orthorhombic AuGa (No. 62) by revTPSS -> shear modulus 25 GPa, Young's modulus 69 GPa
δ2-MoN by DFT-r2SCAN -> shear modulus 236 GPa, Young's modulus 585 GPa, Poisson ratio 0.24, density 9.17 g/cm³, hydrostatic bulk modulus 369 GPa, universal anisotropy index 0.17; vs measured: MoN (P63mc): shear modulus = 190 GPa (ultrasonic sound velocities); MoN (hexagonal): density = 9.2 g/cm³ (298 K); MoN (δ, hexagonal): bulk modulus = 345 GPa